Simulation summary

cubic aluminum monophosphide, (001) plane strained biaxially by -1%; revPBE+D3; directional harmonic mean hole mass ⟨1/m_h*⟩⁻¹: 0.348 m_0; E(ε) − E(0): 1.660 meV atom⁻¹; average in-plane stress (σ_xx + σ_yy)/2 (tensile > 0): -1.308 GPa
PbHgO2 in R-3m, rhombohedral; GGA-PBE; min. optical phonon freq. at Γ (imag. as negative): 41.79 cm⁻¹
Sr2Cu(OH)6 in P21/c; r²SCAN (remark: the magnetic order is undecided); largest site-resolved magnetic moment: 0.68 Bohr magnetons; magnetization: 0.00 T; magnetic energy difference ΔE = E_other − E_FM (lowest-energy other order): 0.0 meV per magnetic atom
Cs2PtC2 in P-3m1, trigonal; r²SCAN; average volume per atom: 29.2 Å3/atom [experimental value: volume = 28.71 Å³/atom (diffraction)]
LiPd in P-6m2; PET-OMAD-S (machine-learned potential); average volume per atom: 13.5 Å3/atom [experimental value: volume = 13.70 Å³/atom (diffraction)]
TaAl in Pm-3m, cubic; r²SCAN; average volume per atom: 16.5 Å3/atom
TlInGeTe4 in I-4; r²SCAN+rVV10; elastic shear modulus: 11.3 GPa; Young's modulus E: 27.9 GPa
scheelite-type BaWO4 in I41/a; GGA-PBEsol; Voigt–Reuss–Hill shear modulus: 25.14 GPa; VRH Young's modulus: 66.58 GPa; C11: 98.06 GPa; C12: 59.60 GPa; C13: 44.16 GPa; C33: 83.23 GPa
TiWRuAl in F-43m, cubic; r²SCAN; min. optical phonon freq. at Γ (imag. as negative): 41.82 cm⁻¹
HfNb2MoN4 in P2/m, monoclinic, (001) plane strained biaxially by +3%; r²SCAN+rVV10; calculated VBM–CBM gap: 0.00 eV
AlBAs2 in R3m, -0.8% biaxial strain in the (0001) plane; MACE-MPA-0 (machine-learned potential); E(ε) − E(0): 0.982 meV atom⁻¹; average in-plane stress (σ_xx + σ_yy)/2 (tensile > 0): -1.064 GPa
TiPtSi in Pnma, orthorhombic, (010) surface plane, 3.8 Å thick layer; r²SCAN; WF: 4.47 eV
Mg4PbSi in P4/mmm, tetragonal; PET-OMAD-S (machine-learned potential); bulk elastic modulus: 45 GPa
cobalt(III) oxide hydroxide in Cm, monoclinic; r²SCAN+U; D_calc: 5.40 g/cm³; E_hull (compound itself excluded from the hull): 13 meV atom⁻¹ [experimental value: CoO(OH) (NaHF2 type, R-3m): density = 4.92 g/cm³ (X-ray density, X-ray powder diffraction)]
FeScF6 in Fm-3m, cubic; HSE; calculated VBM–CBM gap: 5.72 eV
TiSi3C4 in P-4m2, tetragonal, (001) plane strained biaxially by -1%; GGA-PBEsol; perpendicular strain ε_⊥ along the (001) normal: 0.799 %
K2TiF6 in P-3m1, +1.5% shear strain between [11-20] and [1-100]; GGA-PBEsol; min. optical phonon freq. at Γ (imag. as negative): 38.44 cm⁻¹; relative permittivity ε_r (electronic contribution, averaged over directions): 2.330; mean long-wavelength refractive index: 1.527 [experimental value: unstrained K2TiF6 (P-3m1): refractive index = 1.475 (at 589 nm)]
OsSbP in Pmn21, orthorhombic; r²SCAN; D_calc: 10.51 g/cm³; cohesive energy (E_coh): 4.96 eV atom⁻¹
Co3Pd in Imm2, orthorhombic, (100) surface plane, 7.7 Å thick layer; MEAM (force field); surface energy σ: 2.17 J/m^2
Rb2VBr6 in I4/mmm; r²SCAN+U+rVV10; formation energy per atom: -1.40 eV atom⁻¹
rubidium hexafluorostannate(IV) in P-3m1, trigonal, (10-10) surface plane, 10.7 Å thick layer; GGA-PBE; surface energy σ: 0.16 J/m^2
KNaLi2Te2 in Pmma, orthorhombic, (110) surface plane, 4.6 Å thick layer; HSE; calculated VBM–CBM gap: 2.81 eV
LiFe(AsO4)Cl in P21/m, monoclinic; r²SCAN+U; largest site-resolved magnetic moment: 3.87 Bohr magnetons; magnetization: 0.00 T; magnetic energy difference ΔE = E_other − E_FM (lowest-energy other order): -71 meV per magnetic atom
rock-salt BaS in Fm-3m, +2.4% biaxial strain in the (001) plane; GGA-PBEsol; min. optical phonon freq. at Γ (imag. as negative): 117.0 cm⁻¹; Tr(κ_L)/3 at 300 K: 4.433 W m⁻¹ K⁻¹; κ_L perpendicular to c at 300 K: 3.908 W m⁻¹ K⁻¹; κ_ph ∥ c at 300 K: 5.483 W m⁻¹ K⁻¹; isotopically pure lattice thermal conductivity κ_pure at 300 K, averaged over x, y and z: 4.450 W m⁻¹ K⁻¹
cubic sodium trifluorozincate; PET-OMAD-S (machine-learned potential); bulk elastic modulus: 82 GPa [experimental value: NaZnF3 (Pnma): bulk modulus = 64.98 GPa (powder, synchrotron X-ray diffraction in a diamond anvil cell)]
LaBN2 in P-6; r²SCAN; average volume per atom: 15.4 Å3/atom [experimental value: LaBN2 (P-1): volume = 12.64 Å³/atom (diffraction)]
Cs3Na3Se4Cl2 in P-62m, hexagonal; r²SCAN; D_calc: 3.44 g/cm³; E_hull (compound itself excluded from the hull): 91 meV atom⁻¹; cohesive energy (E_coh): 2.86 eV atom⁻¹
Mg2PtSi in P63/mmc, hexagonal; phonons alone in r²SCAN, at 300 K; r2SCAN electron mean free path at 300 K: 16.4 nm
Li2CdGeO4 in I-42m, tetragonal; r²SCAN; CBM effective mass: 0.35 m_0
TiNb2CN2 in P-6m2; SevenNet-l3i5 (machine-learned potential); Voigt–Reuss–Hill shear modulus: 107.0 GPa; VRH Young's modulus: 279.2 GPa; C11: 369.8 GPa; C12: 164.8 GPa; C13: 122.8 GPa; C33: 623.7 GPa
BaPbTeO6 in P-6c2; HSE; calculated minimum vertical gap between the valence and conduction bands: 3.47 eV
YAgF4 in R-3m, neutral Y vacancy, 24-atom cell; GGA-PBE; mean outward relaxation of the nearest neighbours around the defect: 0.493 Å; greatest distance moved by any host atom: 0.992 Å